Calculated properties

crystal; space group; case; lab value; functional; result
AgCu2TaSe4; P-42m; electrons; -; r²SCAN with spin–orbit coupling; "absolute Seebeck coefficient S(T = 300 K) at doping level N = 1e+18 cm⁻³ -533 uV/K; absolute Seebeck coefficient S(T = 300 K) at doping level N = 1e+19 cm⁻³ -337 uV/K; absolute Seebeck coefficient S(T = 300 K) at doping level N = 1e+20 cm⁻³ -166 uV/K; absolute Seebeck coefficient S(T = 300 K) at doping level N = 1e+21 cm⁻³ -77 uV/K"
Zr5Sn3Se; P63/mcm; (0001) surface, ending in half a plane of Zr2Se over Zr3Sn3; -; r²SCAN; surface formation energy 1.43 J/m²
MoTe2; No. 187; point defect V(Te), at (0, 0, 0.4), Wyckoff 2g, synthesis conditions most conducive to this defect; -; r²SCAN+rVV10 with HSE06 band edges; defect formation energy E^f for a mid-gap Fermi level 2.50 eV
GaNi2Ba; No. 194; -; -; r²SCAN; "imaginary dielectric function ε_2 (interband only) at 3 eV 10; imaginary dielectric function ε_2 (interband only) at 5 eV 4.9"
SnAg2Te3; No. 36; n-type carriers; -; HSE06 with spin–orbit coupling; "absolute Seebeck coefficient S(T = 900 K) at doping level N = 1e+18 cm⁻³ -171 uV/K; absolute Seebeck coefficient S(T = 900 K) at doping level N = 1e+19 cm⁻³ -263 uV/K; absolute Seebeck coefficient S(T = 900 K) at doping level N = 1e+20 cm⁻³ -186 uV/K; absolute Seebeck coefficient S(T = 900 K) at doping level N = 1e+21 cm⁻³ -83 uV/K"
Nb2Ba5O10; No. 36; -; -; r²SCAN; "E above hull 17 meV per atom; cohesive energy (E_coh) 6.12 eV atom⁻¹; density 5.88 g/cm3"
MnYGe; No. 129; -; -; r²SCAN; "solar absorptance of an opaque sample 51 %; VLT (10 nm film) 26 %; width of the photon-energy range with hyperbolic dispersion 0.00 eV; mean interband ε″ (800–2500 nm) 22"
In3NAsSb; No. 8; -; -; HSE06; mean density of states in a window of roughly ±0.4 eV centred on E_F 0.071 states/eV per atom
TaRh2Zn; I4/mmm; -; -; PBEsol with spin–orbit coupling; "Drude plasma energy 4.9 eV; Fermi-surface rms of the electron group velocity 0.65 ×10⁶ m/s; electronic density of states N(E_F) for both spin directions 0.31 per eV per atom; electron-phonon coupling parameter λ_ep 0.23; electron–phonon transport coupling constant λ_tr 0.26; phonon energy ħω where cumulative λ_tr(ω) reaches λ_tr/2 15 meV"
Sn3SrS4; No. 166; -; -; r²SCAN; theoretical smallest direct gap 0.408 eV
CdLuCsTe3; No. 63; -; -; r²SCAN+rVV10; "rms displacement of Cd along the a axis at 298 K 0.127 Å; rms displacement of Cd along the b axis at 298 K 0.153 Å; rms displacement of Cd along c at 298 K 0.115 Å; rms displacement of Te along the a axis at 298 K 0.115 Å; rms displacement of Te along the b axis at 298 K 0.124 Å; rms displacement of Te along c at 298 K 0.112 Å"
C4H14MgN2O10P2; No. 4; -; -; r²SCAN+rVV10; "elastic tensor component C11 40.3 GPa; elastic tensor component C12 22.3 GPa; elastic tensor component C13 21.7 GPa; elastic tensor component C22 67.1 GPa; elastic tensor component C23 26.6 GPa; elastic tensor component C33 65.5 GPa"
rhombohedral AlBiO3; -; -; -; DD-r²SCANH; theoretical smallest direct gap 4.837 eV
Y3Mg3RhZn2; P-62m; -; -; r²SCAN; average volume per atom 22.2 Å^3/atom
Y4SiS3; No. 221; -; -; r²SCAN; "imaginary dielectric function ε_2 (interband only) at 3 eV 6.0; imaginary dielectric function ε_2 (interband only) at 5 eV 5.4"
B2S3; No. 167; -; -; r²SCAN+rVV10 shifted to the HSE06 gap; "theoretical absorption onset relative to the band gap 0.09 eV; direct absorption edge (α = 10 μm⁻¹) 2.71 eV; direct absorption coefficient at 589 nm 0.00 per μm; η_max of an ideal 0.5 μm thick solar cell (direct transitions only) 16.3 %"
ZrPdLi4O6; No. 5; -; -; r²SCAN; ΔE_f -2.18 eV atom⁻¹
Hf2N2Te; P-3m1; (10-11) surface; -; r²SCAN+rVV10; E_vac − E_F 4.43 eV
Np3NaCs4O12; No. 71; -; -; r²SCAN shifted to the HSE06 gap; "real part of the refractive index for E ∥ a at 589 nm 2.03; refractive index for 589 nm light polarised parallel to the b-axis 2.01; index of refraction for c-polarized light (589 nm) 1.99"
Rb3MnO4; C2; -; -; r²SCAN+U; "manganese electric field gradient (V_zz) -0.69 ×10²¹ V/m²; EFG asymmetry (Mn) 0.25; abs(C_Q) for Mn 5.47 MHz; highest NQR transition frequency for Mn 1.62 MHz"
CrInSbO6; No. 102; -; -; r²SCAN+U and HSE06; "electronic dielectric constant 5.25; ε_ionic 18.8; refr. index 2.29; double refraction 0.027; sub-gap reflectivity R 0.154; α_el 14.2 Å³ per formula unit"
NiAs-type BaO; No. 194; +2% (10-10) biaxial strain; unstrained BaO (Fm-3m): thermal conductivity 3 W/(m K) (ceramic, 298 K), thermal conductivity 3 W/(m K) (300 K, experimental value quoted from Landolt-Börnstein); PBEsol; "lowest optical-branch frequency at the BZ center (negative for an imaginary mode) 76.45 cm-1; lattice thermal conductivity (κ_xx + κ_yy + κ_zz)/3 at 300 K 3.055 W/mK; κ_L perpendicular to c at 300 K 2.903 W/mK; lattice thermal conductivity in the c direction at 300 K 3.359 W/mK; lattice thermal conductivity (κ_xx + κ_yy + κ_zz)/3 at 300 K with one isotope per element 3.059 W/mK"
Y6Ag5Al; Cmmm; -; -; r²SCAN; K_0 71 GPa
P63/mmc LiO(0001) on I-42d AgAlSe2(103); -; -; -; r²SCAN+rVV10 with HSE06 band edges; "valence band offset E_v(film) − E_v(substrate) 0.266 eV; conduction band offset E_c(film) − E_c(substrate) 2.32 eV"